HSE06 hybrid DFT predicts that the trigonal Mg2SrP2 (10-11) surface (P-3m1) (Mg termination above P, from the bulk band edges) has a surface ionisation energy of 4.11 eV.
MS2 predicts that tetragonal GaRu2YSi (I4mm) has a DOS near EF (about ±0.2 eV) of 0.434 states/eV per atom.
r²SCAN shifted to the HSE06 gap predicts that monoclinic ScCaH5 (C2/c) has an a-axis refractive index at 589 nm of 2.15, a nb(589 nm) of 2.17 and a refractive index along the c axis at 589 nm of 2.23.
r2SCAN meta-GGA gives MgNb5Rh6 (P2/m) an occupation n_4d per Nb atom of 4.1, a barycentre of the filled part of the Nb 4d band referenced to the Fermi energy of -2.64 eV, an occupation n_4d per Rh atom of 8.3 and a barycentre of the filled part of the Rh 4d band referenced to the Fermi energy of -3.04 eV.
r2SCAN meta-GGA gives tetragonal RuLi2F6 (P42/mnm) an elastic constant C11 of 83.7 GPa, an elastic constant C12 of 50.1 GPa, an elastic constant C13 of 34.1 GPa, an elastic constant C33 of 103 GPa, an elastic constant C44 of 34.2 GPa and an elastic constant C66 of 43.9 GPa.
r2SCAN meta-GGA predicts that tetragonal Nb4BaO6 (P4/mmm) has a coefficient of thermal expansion (CTE) in the a direction at room temperature of 5.6 10⁻⁶/K, a b-axis CTE at room temperature of 5.6 10⁻⁶/K and a linear thermal expansion coefficient along the c axis at room temperature of 8.6 10⁻⁶/K.
r²SCAN+rVV10 predicts that amorphous SnO2-Ga2O3-SiO2 (molar ratio 71.1:11.1:17.8) (remark: a learned potential made the glass) has a Cahill minimum lattice thermal conductivity at room temperature of 0.98 W m-1 K-1, a glass-limit thermal conductivity from Cahill's formula for T ≫ ΘD of 1.1 W m-1 K-1, a longitudinal acoustic (LA) sound velocity vLA of 5.28 km/s and a shear wave speed of 2.79 km/s.
r²SCAN with HSE06 band edges predicts that interstitial H in Cu2MgSiSe2S2 (Fmm2) (in the growth that favours it most) has a defect formation energy E^f for a mid-gap Fermi level of 1.75 eV.
DFT (PBEsol) predicts that hexagonal MgBaOS (P63mc) (lattice fixed to that of BaCdOS) has a calculated energy band gap of 3.05 eV.
r2SCAN meta-GGA predicts that Ca3Pt2 (R-3) has an ε2 at 0.5 eV excluding the intraband (Drude) term of 53, an ε2 at 0.75 eV excluding the intraband (Drude) term of 40, an ε2 at 1 eV excluding the intraband (Drude) term of 28, an ε2 at 1.25 eV excluding the intraband (Drude) term of 21, an ε2 at 1.5 eV excluding the intraband (Drude) term of 17 and an ε2 at 2 eV excluding the intraband (Drude) term of 12.
r²SCAN+rVV10 gives monoclinic C5H4O2N2 (P21) an occupation n_2p per N atom of 3.5 and a N 2p-band center vs. VBM (occupied states) of -3.94 eV.
r2SCAN meta-GGA predicts that orthorhombic InFe2Y6 (Immm) has an Y 4d PDOS at EF (states/eV/Y atom) of 0.71, a Fe 3d PDOS at EF (states/eV/Fe atom) of 0.55, an In 5s PDOS at EF (states/eV/In atom) of 0.031 and an In 5p PDOS at EF (states/eV/In atom) of 0.29.
r2SCAN meta-GGA gives La3AgIn12 (P4/mmm) an elastic constant C11 of 77.8 GPa, an elastic constant C12 of 43.4 GPa, an elastic constant C13 of 42.4 GPa, an elastic constant C33 of 70.3 GPa, an elastic constant C44 of 29.8 GPa and an elastic constant C66 of 28.0 GPa.
HSE06 hybrid DFT predicts that the Ca 2p3/2 core level of CaFeSi2O6 (C2/c) has a core-electron binding energy (CEBE) measured from the VB top of 346.01 eV.
HSE06 hybrid DFT predicts that tetragonal Nb5LaK2O15 (P4/mbm) (-2.4% (001) biaxial strain) has a calculated energy band gap of 3.29 eV.
HSE06 hybrid DFT predicts that cubic GaAu2Mg (Fm-3m) has a calculated energy band gap of 0.00 eV.
SevenNet-l3i5 (machine-learned potential) gives tetragonal Al2PdF5 (P4/mmm) a frequency of the lowest Γ-point optical mode (negative values denote imaginary frequencies) of -270.6 1/cm.
r2SCAN meta-GGA gives cubic Sn12Pd4Y (Im-3) a shear elastic modulus of 13.5 GPa, a Young's modulus E of 38.3 GPa, a Poisson coefficient of 0.42, a crystallographic density Dx of 7.69 g/cm3, a hydrostatic bulk modulus of 79.6 GPa and a universal anisotropy factor AU of 1.3.
DFT (PBEsol) predicts that tetragonal AlZr2 (I4/mcm) (lattice fixed to that of Zr2Si) has a ρλ figure of merit for c-axis transport of 8.716 10⁻¹⁶ Ω m².
r2SCAN meta-GGA gives tetragonal Zn2Rh2Sr (I4/mmm) an unscreened plasma energy of the conduction electrons of 3.89 eV, a minimum unscreened plasma energy over polarizations of 3.32 eV, a lowest plasmon frequency of 11.27 eV, a plasmonic figure of merit −ε′/ε″ at 633 nm of 0.47, a total solar absorptance of an opaque surface of 39 % and a light transmittance τv of a 10 nm layer of 37 %.
r²SCAN+rVV10 gives rhombohedral GaNiTe (R-3m) a DOS(EF) (with SOC) of 0.36 per eV per atom.
r2SCAN meta-GGA predicts that tetragonal Cr2Ba2CsH11 (I4/mmm) has a me* (DOS) of 3.7 m₀, an effective conduction band density of states (300 K) of 1.8e+20 cm^-3, a spacing of the two lowest conduction bands in the spin channel of the CBM of 0.03 eV, a mh* of 29 m₀, a hole DOS mass mdh of 29 m₀ and an effective density of states for holes at room temperature of 3.9e+21 cm^-3.
DFT (PBEsol) predicts that hcp indium (P63/mmc) has a cell volume per atom of 25.7 Å³/atom. When In (I4/mmm) is measured, the volume is 26.14 Å³/atom (diffraction).
MS1 gives rhombohedral ScKTe2 (R-3m) a cell volume per atom of 33.4 Å³/atom.
r²SCAN+U predicts that tetragonal PuNaRb2OF5 (I4mm) has an E_form of -3.25 eV/atom.
PBEsol+D3(BJ) gives tetragonal Al2PAs (P-4m2) (remark: without LO-TO splitting) a top zone-centre optical mode of 428 1/cm.
r2SCAN meta-GGA gives orthorhombic Fe3Sr2O3Se2 (Pbam) a NN Fe–O separation of 1.98 angstrom, a NN Sr–O separation of 2.61 angstrom and a NN Fe–Se separation of 2.71 angstrom.
DFT-LDA gives cubic CoRhMnGe (F-43m) a second-order elastic constant C12 of 205.6 GPa, a second-order elastic constant C44 of 111.9 GPa, a highest spin moment of any atom of 3.264 Bohr magnetons, a magnetocrystalline anisotropy per atom (positive favours an easy axis over an easy plane) of 0.000 meV atom⁻¹, a uniaxial magnetocrystalline anisotropy constant Ku (positive for easy axis) of 0.000 MJ/m³ and an orbital moment m_orb of the most strongly magnetic element of 0.018 Bohr magnetons.
r²SCAN+rVV10 with HSE06 band edges predicts that Te vacancy in Ag2CdSiTe4 (I-42m) (in the growth that favours it most) has a formation energy at the VBM for charge state +2 of 2.02 eV, a formation energy at the VBM for charge state +1 of 2.32 eV, a formation energy at the VBM for charge state -1 of 2.67 eV and a formation energy at the VBM for charge state -2 of 3.58 eV.
PET-MAD-S 1.6 (machine-learned potential) gives rhombohedral GaY2Te (R-3m) a B0 of 58 GPa.
SCAN+rVV10 gives Cs3PSe2S (Cm) (remark: doubtful: it includes the strain energy of another functional's geometry) an enthalpy of mixing ΔH_mix from the R3m end members Cs3PS3 and Cs3PSe3 of 4.558 meV atom⁻¹.
r2SCAN meta-GGA predicts that the tetragonal IrFe2MnB2 (112) surface (I41md) has an E_surf of 2.16 J/m².